{"compound": "antifluorite Li2Te", "space_group": "Fm-3m, cubic", "method": "HSE06", "theoretical Eg (direct) [eV]": 3.952}
{"compound": "KFeF5", "space_group": "C2/c, monoclinic", "method": "r²SCAN+U", "theoretical density [g/cm^3]": 3.10, "ΔE vs. competing phases [meV per atom]": -6}
{"compound": "NpMn2Si2", "space_group": "I4/mmm, tetragonal", "method": "r2SCAN", "theoretical density [g/cm^3]": 7.89, "ΔE vs. competing phases [meV per atom]": -122, "cohesive energy per atom [eV/atom]": 4.60, "DOS at EF [per eV per atom]": 0.28}
{"compound": "chalcopyrite LiInTe2", "space_group": "I-42d", "method": "PBEsol", "theoretical Eg [eV]": 1.46, "expt.": "band gap 1.46 eV (chalcopyrite)"}
{"compound": "rock-salt HfC", "space_group": "Fm-3m", "method": "vdW-DF-cx", "theoretical Eg [eV]": 0.00}
{"compound": "TiNbCo6", "space_group": "P-6m2, hexagonal", "method": "PBEsol", "frequency of the lowest Γ-point optical mode (negative values denote imaginary frequencies) [1/cm]": 140.7, "ρab (phonon-limited, 300 K) [μΩ·cm]": 17.93, "c-axis electron-phonon resistivity at 300 K [μΩ·cm]": 16.89, "electron-phonon coupling strength λ": 0.270, "electronic MFP λe (T = 300 K) [nm]": 5.550}
{"compound": "SnPO3F", "space_group": "P2_1/c, monoclinic", "method": "r²SCAN+rVV10", "volume per atom [Å3/atom]": 14.5, "expt.": "volume 14.88 Å³/atom (diffraction)"}
{"compound": "Hf6Co16Si7", "space_group": "Fm-3m, cubic", "method": "r2SCAN", "ΔHf [eV/atom]": -0.61}